formula  symmetry  case  theory  remark  result  lab value
Ga$_{3}$Cu$_{4}$PdCa$_{2}$  P-4m2  -  r²SCAN  -  ΔE$_{hull}$ 78 meV per atom; E$_{coh}$ 3.57 eV atom⁻¹; N(E$_{F}$) 0.42 per eV per atom; bare electronic specific heat coefficient γ 9.9 mJ/(mol K²); ρ$_{calc}$ 6.23 g/cm³  -
AgZr$_{2}$  I4/mmm  -  r²SCAN  -  C$_{v}$(50 K) 30.0 J/(mol K); C$_{v}$(100 K) 55.5 J/(mol K); C$_{v}$(200 K) 69.0 J/(mol K); C$_{v}$(298 K) 72.0 J/(mol K); C$_{v}$(600 K) 74.1 J/(mol K); C$_{v}$(1000 K) 74.7 J/(mol K)  -
V$_{2}$GeO$_{6}$(100)  C2/m  6.9 Å film  PBEsol+DMFT  -  electronic specific heat coefficient 74.529 mJ/(mol K²)  -
ZrNb2Si6  C222  -  PBEsol+DMFT  -  electronic specific heat coefficient 4.950 mJ/(mol K²)  -
RuPt  P4/mmm  on the lattice of CoPt  PBEsol+DMFT  -  electronic specific heat coefficient 6.300 mJ/(mol K²)  -
TaCu$_{6}$O$_{8}$  F222  -  r2SCAN+U  -  ΔE$_{hull}$ 136 meV per atom; N(E$_{F}$) 0.05 per eV per atom; bare electronic specific heat coefficient γ 2.0 mJ/(mol K²); ρ$_{calc}$ 6.02 g/cm³; ΔH$_{f}$ (incl. SOC) -1.210 eV atom⁻¹  -
C40 NbSi2  P6422  -  PBEsol+DMFT  -  electronic specific heat coefficient 2.793 mJ/(mol K²)  Sommerfeld coefficient 3.45 mJ/(mol K²) (low-temperature specific heat)
Zr$_{5}$Ge$_{4}$  P4$_{1}$2$_{1}$2  -  r2SCAN, harmonic  -  vibrational contribution to the entropy at 298 K using the r²SCAN functional 285.3 J/(mol K); highest Γ-point phonon frequency without LO-TO splitting (r2SCAN) 278 1/cm; r2SCAN imaginary soft-mode frequency (most negative value, 0 if none) 0 1/cm; lowest Γ-point optical phonon frequency (r2SCAN, negative if imaginary) 67 1/cm; average phonon frequency ⟨ω⟩ calculated with r2SCAN 173 1/cm; zero-point energy (ZPE) calculated with r2SCAN 32.2 meV per atom  -
MoTiN  P4/nmm  -  PBEsol+DMFT  -  electronic specific heat coefficient 3.747 mJ/(mol K²)  -
Pd$_{2}$ZrBaSb$_{2}$  P-3m1  -  r2SCAN+rVV10  -  ΔE$_{hull}$ 0.0 meV per atom; E$_{coh}$ 4.76 eV atom⁻¹; N(E$_{F}$) 0.43 per eV per atom; bare electronic specific heat coefficient γ 6.06 mJ/(mol K²); ρ$_{calc}$ 7.72 g/cm³; ΔH$_{f}$ (incl. SOC) -0.975 eV atom⁻¹  -
D019 AlTi$_{3}$  -  -  GGA-PBEsol  -  lowest optical-branch frequency at the BZ center (negative for an imaginary mode) 143.5 1/cm; direction-averaged CLTE at 300 K 7.960 ppm/°C; α$_{⊥c}$(300 K) 7.776 ppm/°C; linear thermal expansion coefficient parallel to the c axis at 300 K 8.329 ppm/°C; mean Gruneisen parameter ⟨γ⟩ (300 K) 1.254; C$_{p}$ at 300 K 90.60 J/(mol K)  linear thermal expansion coefficient 12 10⁻⁶/K (D0_19), linear thermal expansion coefficient 12 10⁻⁶/K (296 to 1273 K)
Ni$_{2}$Fe$_{3}$Y  P6/mmm  -  PBEsol+DMFT  -  electronic specific heat coefficient 69.78 mJ/(mol K²)  -
Ni5Pd4  I4/mmm  -  r²SCAN  -  ΔE$_{hull}$ 31 meV per atom; E$_{coh}$ 4.39 eV atom⁻¹; N(E$_{F}$) 1.12 per eV per atom; bare electronic specific heat coefficient γ 23.85 mJ/(mol K²); ρ$_{calc}$ 10.49 g/cm³  -
Fe4RhPd4  I4/mmm  -  r²SCAN  -  ΔE$_{hull}$ 87 meV per atom; E$_{coh}$ 4.59 eV atom⁻¹; N(E$_{F}$) 0.52 per eV per atom; bare electronic specific heat coefficient γ 11.07 mJ/(mol K²); ρ$_{calc}$ 10.02 g/cm³  -
non-crystalline S-As-Ag (37 at.% As and 5 at.% Ag, balance S)  -  -  r2SCAN+rVV10  a learned potential made the glass  S$_{vib}$(300 K) 4.16 k_B per atom; ZPVE 36.1 meV per atom  -
Ga$_{4}$Mn  Im-3m  -  PBEsol+DMFT  -  electronic specific heat coefficient 19.120 mJ/(mol K²)  Sommerfeld coefficient 9.15 mJ/(mol K²) (at low temperatures, by relaxation calorimetry, on several crystals glued together)
TaEu$_{3}$As$_{3}$O  Pnma  -  r2SCAN+rVV10  -  ΔE$_{hull}$ 0.0 meV per atom; E$_{coh}$ 5.16 eV atom⁻¹; N(E$_{F}$) 0.14 per eV per atom; bare electronic specific heat coefficient γ 2.64 mJ/(mol K²); ρ$_{calc}$ 7.16 g/cm³; ΔH$_{f}$ (incl. SOC) -1.717 eV atom⁻¹  -
PtPdSr$_{2}$  P4/mmm  -  r²SCAN  -  ΔE$_{hull}$ 83 meV per atom; E$_{coh}$ 4.02 eV atom⁻¹; N(E$_{F}$) 0.24 per eV per atom; bare electronic specific heat coefficient γ 2.24 mJ/(mol K²); ρ$_{calc}$ 7.93 g/cm³; ΔH$_{f}$ (incl. SOC) -0.630 eV atom⁻¹  -
Cu$_{3}$PSe$_{3}$S  Cm  -  r²SCAN  -  C$_{v}$(50 K) 63.2 J/(mol K); C$_{v}$(100 K) 123.2 J/(mol K); C$_{v}$(200 K) 170.4 J/(mol K); C$_{v}$(298 K) 184.8 J/(mol K); C$_{v}$(600 K) 196.0 J/(mol K); C$_{v}$(1000 K) 198.4 J/(mol K)  -
Sb4As3Se  Pm  -  r2SCAN+rVV10  -  ΔE$_{hull}$ 76 meV per atom; E$_{coh}$ 2.88 eV atom⁻¹; N(E$_{F}$) 0.36 per eV per atom; bare electronic specific heat coefficient γ 6.72 mJ/(mol K²); ρ$_{calc}$ 6.39 g/cm³; ΔH$_{f}$ (incl. SOC) 0.009 eV atom⁻¹  -
ZnCu$_{2}$Ni  P4/mmm  -  r2SCAN, quasi-harmonic to first order, at constant pressure, with the electrons' part, if any  -  r2SCAN isobaric heat capacity at 300 K 96.8 J/(mol K)  -
Sn$_{5}$Rh$_{3}$Ba$_{2}$  Ibam  -  r²SCAN  -  ΔE$_{hull}$ 36 meV per atom; E$_{coh}$ 4.29 eV atom⁻¹; N(E$_{F}$) 0.56 per eV per atom; bare electronic specific heat coefficient γ 13.2 mJ/(mol K²); ρ$_{calc}$ 8.00 g/cm³; ΔH$_{f}$ (incl. SOC) -0.621 eV atom⁻¹  -
InCuSrSe$_{3}$  P2$_{1}$/m  -  r2SCAN+rVV10  -  C$_{v}$(50 K) 63.0 J/(mol K); C$_{v}$(100 K) 114.0 J/(mol K); C$_{v}$(200 K) 139.2 J/(mol K); C$_{v}$(298 K) 144.6 J/(mol K); C$_{v}$(600 K) 148.2 J/(mol K); C$_{v}$(1000 K) 149.4 J/(mol K)  -
WLa$_{2}$N$_{4}$  Fddd  -  r²SCAN  -  C$_{v}$(50 K) 33.6 J/(mol K); C$_{v}$(100 K) 71.4 J/(mol K); C$_{v}$(200 K) 113.4 J/(mol K); C$_{v}$(298 K) 135.8 J/(mol K); C$_{v}$(600 K) 161.7 J/(mol K); C$_{v}$(1000 K) 169.4 J/(mol K)  -
Ga$_{2}$Cu$_{6}$N  Fm-3m  -  r²SCAN  -  lowest optical-branch frequency at the BZ center (negative for an imaginary mode) 61.68 1/cm; direction-averaged CLTE at 300 K 17.49 ppm/°C; mean Gruneisen parameter ⟨γ⟩ (300 K) 2.251; C$_{p}$ at 300 K 219.87 J/(mol K); S(298.15 K) 343.62 J/(mol K)  -
amorphous As34Ag21Se23S22  -  -  r2SCAN+rVV10  a learned potential made the glass  S$_{vib}$(300 K) 4.88 k_B per atom; ZPVE 27.6 meV per atom  -
LaBeGe2  Cmcm  -  r²SCAN  -  ΔE$_{hull}$ 18 meV per atom; E$_{coh}$ 4.44 eV atom⁻¹; N(E$_{F}$) 0.31 per eV per atom; bare electronic specific heat coefficient γ 2.92 mJ/(mol K²); ρ$_{calc}$ 6.27 g/cm³  -
TiCoPdGa  F-43m  -  r²SCAN  -  ΔE$_{hull}$ 37 meV per atom; E$_{coh}$ 4.65 eV atom⁻¹; N(E$_{F}$) 0.38 per eV per atom; bare electronic specific heat coefficient γ 3.56 mJ/(mol K²); ρ$_{calc}$ 8.47 g/cm³  -
Pt$_{6}$LaB$_{2}$  P6/mmm  -  r2SCAN, harmonic  -  upper bound over lower bound of the lowest forbidden phonon frequency range (DFT-r2SCAN, 1 if there is none) 2.27; zero-point energy (ZPE) calculated with r2SCAN 39.5 meV per atom; vibrational contribution to the entropy at 298 K using the r²SCAN functional 303.3 J/(mol K)  -
CuZnOS  P3m1  -  PBEsol+DMFT  -  electronic specific heat coefficient 3.528 mJ/(mol K²)  -
CuMnCr4S8  F-43m  -  r²SCAN  -  ΔE$_{hull}$ 5 meV per atom; E$_{coh}$ 4.19 eV atom⁻¹; N(E$_{F}$) 0.34 per eV per atom; bare electronic specific heat coefficient γ 11.2 mJ/(mol K²); ρ$_{calc}$ 3.90 g/cm³  -
Fe$_{12}$Ti$_{2}$P$_{7}$  P-6  -  r²SCAN  -  ΔE$_{hull}$ 41 meV per atom; E$_{coh}$ 4.72 eV atom⁻¹; N(E$_{F}$) 0.31 per eV per atom; bare electronic specific heat coefficient γ 15.1 mJ/(mol K²); ρ$_{calc}$ 6.82 g/cm³  -